Task: estimate the r²SCAN+U, scaled to measurement result for ZnCdSrF6 [Cmc21] (ion: Mn2+).
Answer: r²SCAN+U emission energy E_em of Mn²⁺ 2.17 eV

Q: What does DFT (PBE) give for EuNbN2 [R-3m]?
A: The magnetization M is 0.00 μB/atom.

Task: estimate the DFT (PBEsol) result for rock-salt ZrN [Fm-3m].
Answer: volume per atom 11.8 Å³/atom
Measurements on it find a volume of 11.99 Å³/atom (diffraction).

Q: What does DFT (r2SCAN) give for VFeCsO4 [I-4]?
A: The density is 3.54 g/cm³, the formation energy with respect to competing phases is 32 meV atom⁻¹, the E_coh is 5.27 eV per atom and the total density of states (TDOS) at E_F is 0.45 per eV per atom.

Task: estimate the r²SCAN+D4 with independent particles and r²SCAN+D4's gap result for alpha-ZrNCl.
Answer: ion-clamped dielectric constant within the independent-particle approximation (IPA) 5.30 and spread of the absorption onset energy E_onset between polarisations 1.91 eV
As measured, ZrNCl (R-3m) has an electronic permittivity of 5 (in the basal plane, optical reflectivity).

Q: What does DFT (PBEsol) give for Mg3Sb2 [P-3m1] (at 3 GPa) (remark: without LO-TO splitting)?
A: The maximum zone-center phonon frequency (no LO-TO splitting) is 260 cm⁻¹.

Task: estimate the DFT-LDA result for ordered CaSe0.5Te0.5 (11-20) [R-3m] (4.4 Å film).
Answer: calculated minimum direct band gap 2.760 eV

Task: estimate the hybrid DFT (HSE06) result for Ba3AsN [P63/mmc].
Answer: volume per atom 30.6 Å³/atom

Q: What does r²SCAN+rVV10 give for ZnRbSb [P63/mmc]?
A: The enthalpy of formation is -0.49 eV per atom.

Task: estimate the DFT (r2SCAN) result for BeCaSi (110) [I41md].
Answer: surface energy σ 1.05 J m-2

Task: estimate the DFT (PBEsol) result for ZnSe on Ga3InAs4 at −0.5% strain, cation first.
Answer: magnitude of the barrier strain 1.86 %

Q: What does DFT (r2SCAN) give for Cs2PO3 [C2/m]?
A: The density is 4.09 g/cm³, the formation energy with respect to competing phases is 55 meV atom⁻¹ and the E_coh is 4.46 eV per atom.

Task: estimate the DFT (r2SCAN) result for Ga4Cu3YO12 [Im-3].
Answer: density 6.44 g/cm³ and E_coh 4.82 eV per atom

Task: estimate the DFT (r2SCAN) result for HfLu2SrO6 [P21] (no spin).
Answer: density 8.88 g/cm³ and E_coh 7.07 eV per atom

Q: What does PET-MAD-S 1.6 (machine-learned potential) give for fcc Al (-0.5% uniaxial strain along [110])?
A: The total energy per atom referenced to zero strain is 0.081 meV atom⁻¹ and the tension-positive uniaxial stress is -0.357 GPa.

Q: What does PET-OMAD, anharmonic (SCPH), on a structure that the potential relaxed and DFT didn't give for PdOsHf2Sb2 [P-4m2] (temperature: 300)?
A: The MLIP-based SCPH lowest static phonon frequency of the superlattice at 300 K is 45 cm⁻¹, the lowest static phonon frequency among unit-cell-doubling modes at 300 K from SCPH using a machine-learning interatomic potential is 50 cm⁻¹, the static frequency of the lowest Γ-point optical phonon, if polar, at 300 K from SCPH with a machine-learned potential is 102 cm⁻¹, the anharmonicity metric σ_A (MLFF-based SCPH, T = 300 K) is 0.16, the vibrational free energy at 300 K from SCPH with a machine-learned potential is -35.2 meV atom⁻¹ and the minimum T with no imaginary phonon modes (SCPH + MLIP) is 0.0 K.

Task: estimate the linear response in PBEsol result for Pb2La [Cmmm].
Answer: electron-phonon mass enhancement parameter λ 0.47

Q: What does DFT (r2SCAN) give for face-centered cubic Pd (+0.75% biaxial strain in the (001) plane)?
A: The product of resistivity and electron mean free path in the ab plane is 4.437 10⁻¹⁶ Ω m², the ρλ product along [001] is 4.506 10⁻¹⁶ Ω m², the total energy per atom referenced to zero strain is 0.458 meV atom⁻¹ and the average in-plane stress (σ_xx + σ_yy)/2 (tensile > 0) is 0.599 GPa.

Task: estimate the DFT (r2SCAN) result for NiTiHf [Ima2].
Answer: density 9.74 g/cm³, E_coh 5.53 eV per atom and total density of states (TDOS) at E_F 0.683 per eV per atom

Q: What does DFT (r2SCAN) give for Mn2SbTe [I-42d]?
A: The maximum atomic magnetic moment μ_max is 4.31 μB, the saturation magnetization is 0.85 T, the magnitude of the spin polarization at the Fermi level is 100 % and the energy of the lowest non-ferromagnetic order relative to the ferromagnetic state is 56.9 meV per magnetic atom.

Task: estimate the DFT (PBE) result for NiK2O2 [I4/mmm].
Answer: calculated band gap 0.91 eV

Q: What does DFT (r2SCAN) give for HgPbS2 [P4/mmm] (remark: doubtful: it includes the strain energy of another functional's geometry)?
A: The enthalpy of formation is -0.32 eV per atom.

Q: What does DFT (PBE) give for BiVSc [I4/mmm]?
A: The magnetization M is 0.00 μB/atom.

Task: estimate the r²SCAN linear response, Monte Carlo result for Fe2Sr3O4Cl2 [I4/mmm].
Answer: linear-response Néel temperature T_N 376 K
As measured, Fe2Sr3O4Cl2 (I4/mmm) has a Néel temperature of 378 K.